Calculated properties

ZrAg₃KSe₄ in P-43m / HSE06 hybrid DFT / calculated band-gap energy: 2.1 eV
CuPdAs in I4mm / r2SCAN meta-GGA / ħω_p: 6.74 eV / rms Fermi velocity ⟨v_F²⟩^(1/2): 8.13 ×10⁵ m/s / λ × ρ0: 9.17 ×10⁻¹⁶ Ω m² / lowest Drude plasma frequency: 6.34 eV / Drude plasma energy (maximum over directions): 6.93 eV / product of resistivity and electron mean free path along the most favourable axis: 8.84 ×10⁻¹⁶ Ω m²
Bi4Ru6O19 in P1 / r2SCAN meta-GGA / ΔE to next VB (same spin): 0.01 eV
AlB2-type hafnium diboride / r2SCAN meta-GGA / bulk elastic modulus: 262 GPa [measured: bulk modulus = 222 GPa]
auricupride (AuCu₃) / optB88-vdW / effective isotropic shear modulus μ: 41.8 GPa / isotropic Young's modulus: 114 GPa / isotropic Poisson's ratio: 0.365 / elastic modulus C11: 174 GPa / elastic modulus C12: 124 GPa / elastic modulus C13: 124 GPa [measured: C11 = 190.7 GPa (single crystal), C12 = 138.3 GPa (fcc, single crystal, ordered); AuCu3 (fcc, Fm-3m): Young's modulus = 114.74 GPa (polycrystal)]
Ag3BiSe4 in C2/m / PET-OMAD-S (machine-learned potential) / lowest zone-center optical phonon frequency (negative if imaginary): 28.62 cm^-1
Nd2S3 in Pnma / r2SCAN meta-GGA / C44: 38.6 GPa / C55: 41.2 GPa / C66: 44.7 GPa
Cs2ThTe3 in C2/m / r²SCAN+rVV10 / electron effective mass m*: 1.20 mₑ
thorium tetrachloride (101) with an aluminum (100) overlayer / r²SCAN+rVV10 with HSE06 band edges (remark: this method failed a lab check: a barrier's change between two metals on one substrate) / Ec − EF at the interface: 1.11 eV / EF − Ev at the interface: 3.96 eV
KNa4Cl5 in R-3m / PET-MAD-S 1.6 (machine-learned potential) / lowest zone-center optical phonon frequency (negative if imaginary): 57.06 cm^-1
β-gallia, Na at the Ga position (NaGa), Wyckoff position 4i (0.34, 0, 0.19) / HSE06 hybrid DFT / transition level ε(2-/-) measured from the VBM: 1.47 eV / transition level ε(2-/-) measured down from the CBM: 2.74 eV
Cd2MoWO8 in I-4 / HSE06 hybrid DFT (remark: doubtful) / mh* (harmonic average over directions): 2.627 mₑ
HgAsP in P3m1 / PET-MAD-S 1.6 (machine-learned potential) / elastic modulus C44: 2.86 GPa / νH: 0.330
Mg2NiIr3Si4 in P-4m2 / r2SCAN meta-GGA / ħω_p: 3.90 eV / rms Fermi velocity ⟨v_F²⟩^(1/2): 4.77 ×10⁵ m/s / λ × ρ0: 16.9 ×10⁻¹⁶ Ω m² / lowest Drude plasma frequency: 2.83 eV / Drude plasma energy (maximum over directions): 4.34 eV / product of resistivity and electron mean free path along the most favourable axis: 13.6 ×10⁻¹⁶ Ω m²
PdIrF6 in P-31c / HSE06 hybrid DFT / calculated band-gap energy: 2.0 eV
Pd₂Sc₇Se₂ in Imm2 / r2SCAN meta-GGA / C11: 130 GPa / C12: 68.8 GPa / C13: 63.5 GPa / C22: 149 GPa / C23: 57.5 GPa / C33: 114 GPa
double perovskite IrMgCa₂O₆ / r2SCAN meta-GGA / C46: -1.5 GPa
Al₅Cu in P4/mmm / r2SCAN meta-GGA / hyperbolic bandwidth: 0.00 eV / avg. Im ε_inter for λ from 800 to 2500 nm: 63
Sr₂Ca₂SbBiO in I4mm, +2% uniaxial deformation along [001] / BLYP / total energy per atom referenced to zero strain: 1.727 meV atom⁻¹ / uniaxial stress (+ tensile, − compressive): 0.936 GPa
CrIn₂SrBr₆ in P-1 / HSE06 hybrid DFT / calculated band-gap energy: 2.9 eV
Na8OBr3Cl3 in R-3m / r²SCAN+rVV10 / Na–O nearest-neighbor distance: 2.27 Å / Na–Cl nearest-neighbor distance: 2.77 Å / Na–Br nearest-neighbor distance: 2.90 Å
Sc₂TeSe₂ in Immm, neutral vacancy on the Se sublattice (VSe), Se-rich limit / r²SCAN+rVV10 / formation energy: 4.1 eV
BaSrPtZn in R3m / r2SCAN meta-GGA / ρ: 5.69 g cm⁻³ / energy above the convex hull of competing phases: -5 meV atom⁻¹ / cohesive energy: 3.38 eV/atom / electronic DOS g(EF): 0.52 per eV per atom
Rh₃Ni₂W in Cmmm / r²SCAN with spin–orbit coupling / orbital contribution to the Ni magnetic moment with spins oriented along the c axis: 0.042 μB / Ni orbital magnetic moment (spin quantization axis along a): 0.037 μB
ZnRuY₂ in Fm-3m / r2SCAN meta-GGA / ε1 at 633 nm: 1.6 / imaginary dielectric function ε2(633 nm): 14
BiSnIn in Pnma, ε_biax = +0.5% in the (010) plane / OFR2 / electronic DOS in a window of about ±0.4 eV centered on the Fermi energy: 0.547 states/eV per atom
SnMg₃₁Te₂₄S₈ in Cmm2 / HSEsol / calculated band-gap energy: 1.2 eV
Sn₂Fe₂La₂C in C2/m / r2SCAN meta-GGA / La 5d orbital occupancy per atom: 2.1 / occupied La 5d band center relative to the Fermi level: -2.45 eV / La 4f orbital occupancy per atom: 0.2 / occupied La 4f band center relative to the Fermi level: -1.76 eV / Fe 3d orbital occupancy per atom: 6.7 / occupied Fe 3d band center relative to the Fermi level: -2.68 eV
ZrGeO4 in P-421m / r2SCAN meta-GGA / atomic volume: 11 A^3/atom [measured: ZrGeO4 (I41/a): volume = 10.41 Å³/atom (diffraction)]
IrCoCl₆ in P1 / r²SCAN+U+rVV10 / energy cost of exfoliation per unit area (ΔE_exf): 15.0 meV/Å^2 / exfoliation energy: 59 meV atom⁻¹ / electrostatic potential step across the monolayer: 0.01 eV
YNaSeTe in R3m / HSE06 hybrid DFT / atomic volume: 29 A^3/atom
MgSb₂H₄F₁₆ in P-1 / r²SCAN+rVV10 / E_hull: 0.0 meV atom⁻¹ / cohesive energy: 3.75 eV/atom / ρ: 3.64 g cm⁻³ / ΔHf (incl. SOC): -2.404 eV/atom